Computed values

1. Ti2SnC in R3m: PET-OMat-S (machine-learned potential) lowest zone-center optical phonon frequency (negative if imaginary) 103.1 cm^-1
2. orthorhombic MoO<sub>3</sub> in Pcca, #54: DFT (r2SCAN) average volume per atom 14.2 Å³ per atom; vs expt.: MoO3 (Pnma): volume = 12.69 Å³/atom (diffraction)
3. tetragonal Y<sub>3</sub>RuPd<sub>2</sub> in P4/mmm, #123, (100) surface plane, terminated by a half layer of Y, with RuPd<sub>2</sub> beneath: DFT (r2SCAN) surface energy 1.74 J m-2
4. Li2Mg3NpS6 in C2/m: DFT (r2SCAN) nearest-neighbour Mg–S distance 2.61 angstrom, nearest-neighbour Li–S distance 2.67 angstrom, nearest-neighbour Np–S distance 2.67 angstrom
5. hexagonal LaHS in P6<sub>3</sub>/mmc, #194: DFT (r2SCAN) average volume per atom 18.1 Å³ per atom
6. film of trigonal SrSb<sub>2</sub>O<sub>6</sub>(11-20) on cubic CaF<sub>2</sub>(110): r2SCAN+rVV10 with HSE06 band edges band offset VBM(SrSb<sub>2</sub>O<sub>6</sub>) − VBM(CaF<sub>2</sub>) 1.97 eV, band offset CBM(SrSb<sub>2</sub>O<sub>6</sub>) − CBM(CaF<sub>2</sub>) -2.67 eV
7. rhombohedral CsLiIn<sub>2</sub>Cl<sub>8</sub> in R-3, #148: r2SCAN+rVV10 shifted to the HSE06 gap refractive index perpendicular to the c axis at 589 nm 1.78, refractive index at 589 nm for light polarized along c 1.75
8. hexagonal Y<sub>3</sub>MnIn<sub>3</sub>Ge<sub>2</sub> in P-62m, #189: DFT (r2SCAN) ρλ along the worst axis 43.4 ×10⁻¹⁶ Ω m²
9. orthorhombic K<sub>2</sub>AuBr<sub>2</sub>Cl<sub>2</sub> in Fmmm, #69: r2SCAN+rVV10 principal component of the electric field gradient at the potassium site 0.44 ×10²¹ V/m², potassium electric field gradient (EFG) asymmetry parameter 0.00, modulus of the potassium nuclear quadrupole coupling e²Qq/h 0.641 MHz, highest K NQR frequency 0.321 MHz, principal component of the electric field gradient at the bromine site 35.7 ×10²¹ V/m², bromine electric field gradient (EFG) asymmetry parameter 0.03
10. monoclinic Ba<sub>3</sub>IrO<sub>6</sub> in C2/m, #12: DFT (r2SCAN) largest sphere-integrated spin magnetic moment 1.19 Bohr magnetons
11. tetragonal Ca<sub>6</sub>SnSiO<sub>2</sub> in P4/mmm, #123: SOGGA11 average volume per atom 23.4 Å³ per atom
12. trigonal BiAlTeO<sub>6</sub> in P-31c, #163: DFT (r2SCAN) hole effective mass in the ab plane 0.86 mₑ, hole eff. mass (c direction) 0.47 mₑ
13. SmCoC2 in Amm2: DFT (r2SCAN) average Sm Bader charge 1.75 e, average Co Bader charge 0.14 e, average C Bader charge -0.94 e
14. rhombohedral Zn<sub>2</sub>GeO<sub>4</sub> in R-3, #148: DFT (r2SCAN) ΔE<sub>f</sub> -1.73 eV/atom
15. rhombohedral K<sub>2</sub>HgBrCl<sub>3</sub> in R-3m, #166: r2SCAN+rVV10 shifted to the HSE06 gap E<sub>onset</sub> (direct absorption, α = 1/μm) 3.92 eV, calculated E<sub>onset</sub> − E<sub>g</sub> 0.04 eV, E<sub>onset</sub> (direct absorption, α = 10/μm) 4.68 eV, absorption coefficient at 589 nm from direct transitions 0.00 per μm, ideal PCE at 0.5 μm absorber thickness (direct transitions only) 0.1 %
16. hexagonal La<sub>5</sub>Bi<sub>3</sub> in P6<sub>3</sub>/mcm, #193, (0001) surface plane, terminated by a half layer of La, with La<sub>3</sub>Bi<sub>3</sub> beneath: r2SCAN+rVV10 surface energy 0.88 J m-2